{"compound": "AgLi₅Cl₆", "space_group": "C2/m, No. 12", "method": "r²SCAN", "r2SCAN gap without the coupling [eV]": 4.35}
{"compound": "ThCuTlSe₃", "space_group": "Cmcm, No. 63", "method": "r²SCAN", "r2SCAN gap without the coupling [eV]": 1.90}
{"compound": "C₁₀H₄Cl₂N₄S₄", "space_group": "P2₁/c, No. 14", "method": "r²SCAN", "r2SCAN gap without the coupling [eV]": 1.43}
{"compound": "BaAgI3", "space_group": "C2/m", "method": "r²SCAN", "r2SCAN gap without the coupling [eV]": 3.31}
{"compound": "BaSeO₃", "space_group": "Pnma, No. 62", "method": "r²SCAN", "r2SCAN gap without the coupling [eV]": 4.53}
{"compound": "C₃₆H₃₀Cl₄O₂P₂Ti", "space_group": "P1̄, No. 2", "method": "r²SCAN", "r2SCAN gap without the coupling [eV]": 2.67}
{"compound": "C₈H₅F", "space_group": "P2₁/c, No. 14", "method": "r²SCAN", "r2SCAN gap without the coupling [eV]": 3.79}
{"compound": "C₁₄H₃₂I₄P₂Se₂", "space_group": "P1̄, No. 2", "method": "r²SCAN", "r2SCAN gap without the coupling [eV]": 2.04}
{"compound": "Mo₂ZrO₈", "space_group": "P3̄m1, No. 164", "method": "r²SCAN", "r2SCAN gap without the coupling [eV]": 3.61}
{"compound": "BaTeO₃", "space_group": "Pnma, No. 62", "method": "r²SCAN", "r2SCAN gap without the coupling [eV]": 3.58, "experimental value": "BaTeO3 (P21/m): band gap = 3.7 eV (powder, diffuse reflectance)"}
{"compound": "VO₂F", "space_group": "Pnma, No. 62", "method": "r²SCAN", "r2SCAN gap without the coupling [eV]": 2.75}
{"compound": "TiBaS₃", "space_group": "P2₁/m, No. 11", "method": "r²SCAN", "r2SCAN gap without the coupling [eV]": 1.20, "experimental value": "TiBaS3 (hexagonal room-temperature phase, P63cm): band gap = 0.3 eV (300 K, scanning tunnelling spectroscopy)"}
{"compound": "ZrK₂I₂Br₄", "space_group": "C2/m, No. 12", "method": "r²SCAN", "r2SCAN gap without the coupling [eV]": 2.69}
{"compound": "U₃O₁₀H₂", "space_group": "P1̄, No. 2", "method": "r²SCAN", "r2SCAN gap without the coupling [eV]": 2.36}
{"compound": "C₁₂H₁₃CsO₉", "space_group": "P1̄, No. 2", "method": "r²SCAN", "r2SCAN gap without the coupling [eV]": 4.53}
{"compound": "NbCuO₃", "space_group": "P2₁/c, No. 14", "method": "r²SCAN", "r2SCAN gap without the coupling [eV]": 0.82, "experimental value": "NbCuO3 (C2/m): band gap = 2.0 eV (approximate value)"}
{"compound": "GaCsH₄", "space_group": "Pnma, No. 62", "method": "r²SCAN", "r2SCAN gap without the coupling [eV]": 5.29}
{"compound": "SnBa₃Cl₈", "space_group": "I4/mmm, No. 139", "method": "r²SCAN", "r2SCAN gap without the coupling [eV]": 4.15}
{"compound": "Sr2Bi2O2S3", "space_group": "C2/m", "method": "r²SCAN", "r2SCAN gap without the coupling [eV]": 1.79}
{"compound": "C₂₇H₃₃N₃O₅", "space_group": "P1, No. 1", "method": "r²SCAN", "r2SCAN gap without the coupling [eV]": 3.07}
{"compound": "ZnO", "space_group": "Pnma", "method": "r²SCAN", "r2SCAN gap without the coupling [eV]": 1.28, "experimental value": "ZnO (phase not stated): band gap = 3.37 eV (bulk literature value)"}
{"compound": "YBiP₂O₈", "space_group": "I4̄m2, No. 119", "method": "r²SCAN", "r2SCAN gap without the coupling [eV]": 5.44}
{"compound": "Au₄KRbAs₂", "space_group": "I4̄, No. 82", "method": "r²SCAN", "r2SCAN gap without the coupling [eV]": 0.57}
{"compound": "CdHgAsBr", "space_group": "Pmma, No. 51", "method": "r²SCAN", "r2SCAN gap without the coupling [eV]": 1.57}